Calculated properties

With DFT-r2SCAN, we obtain for CsRh5ZnP2 (P4/mmm) a theoretical energy gap of 0.0 eV. With WC, we obtain for fluorite-type lanthanum dihydride (Fm-3m) (-1.5% (001) biaxial strain) a near-Fermi-level density of states (DOS, window half-width ≈ 0.2 eV) of 0.316 states/eV per atom and an average Fermi velocity of 5.108 10⁵ m/s. With DFT-PBEsol, we obtain for K3OI (Pm-3m) (at 4 GPa) a cell length a of 5.033 Å, a crystallographic density Dx of 3.389 g/cm3, an average distance from each atom to its closest neighbor of 2.725 Å, a shortest I–X distance (X in the first shell) of 3.559 Å, a distance from I to its farthest first-shell neighbor of 3.559 Å and a volumetric change of -12.81 %. Measurements on K3OI (Pm-3m) at ambient pressure find a = 5.283 Å (diffraction structure determination). Calculations on ordered Sc₀.₂₅In₀.₇₅N (P3m1) with DFT-PBEsol yield a ΔEf of -0.5 eV atom⁻¹. Calculations on Li2BeSiO4 (Pc) with DFT-HSE06 yield a theoretical smallest direct gap of 8.32 eV. With r2SCAN+rVV10, we obtain for Cs3VSe4 (Pnma) a theoretical Kane parameter Ep for the transition across the lowest direct bandgap of 0.00 eV. With r2SCAN with spin-orbit coupling, we obtain for KICl2 (Pbca) a r2SCAN spin splitting at the valence band maximum of 0.000 meV, a Rashba spin-orbit coupling strength at the top of the valence band in r2SCAN of 0.00 eV Å, a conduction-band-edge spin splitting calculated with r²SCAN of 0.000 meV, a Rashba parameter at the conduction band minimum (r2SCAN) of 0.00 eV Å and a valence-band-edge valley splitting calculated with r²SCAN of 0.000 meV. With DFT-PBEsol, we obtain for MgSc₂C₂ (P-3m1) a theoretical energy gap of 0.0 eV. With PET-OMat-S (machine-learned potential), we obtain for AgCuAl (F-43m) a lowest zone-centre optic mode frequency (negative when imaginary) of 160.1 1/cm. Calculations on BaPtZn2 (Cmcm) with DFT-r2SCAN yield an intrinsic (phonon-limited) resistivity along the easy transport direction at room temperature of 22.92 μΩ cm. Calculations on InB₃N₄ (P-43m) with DFT-r2SCAN yield a conduction-band effective mass of 0.82 m_0. With DFT (LDA), we obtain for CdIn₂ (Fm-3m) an incompressibility of 49 GPa. With DFT-r2SCAN, we obtain for Al₃Ag (P4/mmm) a Debye temperature from elastic wave velocities of 411.4 K. Calculations on cubic rhenium(VI) oxide (+2.4% (001) biaxial strain) with DFT-PBE yield a mean atomic volume of 14 Å3/atom. In the lab, unstrained ReO3 (Pm-3m) shows a volume of 13.02 Å³/atom (diffraction). With r2SCANh, we obtain for VReO₆ (P1) a theoretical energy gap of 2.3 eV. With DFT-PBEsol, we obtain for dolomite CaMgC₂O₆ (R-3) (6 GPa) a theoretical energy gap of 5.1 eV. Calculations on Cu2ZnTiS4 (I-4) with DFT-HSE06 yield a mean atomic volume of 19 Å3/atom. Calculations on SrMoSe₄ (I4₁/a) with HSE06@PBE yield a theoretical minimum direct energy gap of 1.243 eV. Calculations on a sheet of HfO2 with HSEsol yield an EA of 2.6 eV. Calculations on ordered PbI₁.₅Br₀.₅ (P2₁/m) with r2SCAN+rVV10 yield a mean atomic volume of 36 Å3/atom. With DFT-r2SCAN, we obtain for Li3Ga2 (R-3m) a (ρλ)_c of 18.22 10⁻¹⁶ Ω m². Calculations on TlPt₂Se₃ (P-3m1) with r2SCAN+rVV10 (remark: without LO-TO splitting) yield a maximum zone-center phonon frequency (no LO-TO splitting) of 224 1/cm. Calculations on a (111) slab of molybdenum (Im-3m) (5.4 Å slab) with DFT-PBE yield a near-Fermi-level density of states (DOS, window half-width ≈ 0.2 eV) of 1.284 states/eV per atom. Calculations on Na₂WTcO₆ (P2/c) with r2SCAN+U yield a maximum atomic magnetic moment μ_max of 1.31 μB, a magnetic polarization J of 0.00 T and an energy by which FM order is favored over the best competing order of -333 meV per magnetic atom. With DFT-PBE, we obtain for ZrRe₃B₄ (P6₃/m) a ΔEf of -0.4 eV atom⁻¹. Calculations on monoclinic Li₂MnO₃ (double counting: following, kelvin: 600) with PBEsol+DMFT at 600 K, paramagnetic yield an Eg (DMFT, paramagnetic) of 2.5 eV, a largest PM-state long-lived site magnetic moment along one axis calculated with DMFT of 2.9 μB and a maximum DMFT instantaneous local moment √⟨m_z²⟩ of 3.15 μB. When Li2MnO3 (C2/m) is measured, the band gap is 2.17 eV (powder, diffuse reflectance). With DFT-HSE06, we obtain for BaHf(BO₃)₂ (R-3c) a total magnetic moment per atom of 0.0 Bohr magnetons per atom. Calculations on Li₂F (P-3m1) (constrained to the Ag₂F lattice) with DFT-PBEsol yield a (ρλ)_c of 269.9 10⁻¹⁶ Ω m². Calculations on Mo₂H₃ (P-3m1) with DFT-PBE yield a ΔEf of 0.0 eV atom⁻¹. Calculations on GaBAs₂ (P-4m2) with DFT-PBEsol yield a crystallographic density Dx of 5.363 g/cm3, an average distance from each atom to its closest neighbor of 2.210 Å, an average bond length from Ga to its 4 closest atoms of 2.388 Å and an average bond length from B to its 4 closest atoms of 2.150 Å. Calculations on Au₂InPb₃ (P-4m2) with isotropic Eliashberg theory in PBEsol yield a superconducting transition temperature from isotropic Eliashberg theory of 1.6 K. With DFT-r2SCAN, we obtain for AgNiF4 (P21/c) a crystallographic density Dx of 5.64 g/cm3, an energy relative to competing phases of 0 meV/atom, a cohesive energy (E_coh) of 3.63 eV atom⁻¹ and a N(EF) of 0.19 per eV per atom.